Within a Pourbaix diagram (r²SCAN, with tabulated energies of ions and oxides), Rh3Pt4As8P6 (P21/c, no. 14) (pH: 7) is found to have an energy above the Pourbaix hull at pH = 7 and E = 0 V of 0.52 eV atom⁻¹, a fraction of non-O, non-H atoms dissolved or released as gas at pH 7 and 0 V of 29 % and a V(O-containing solid products)/V(parent) at pH 7, E = 0 V of 0.0.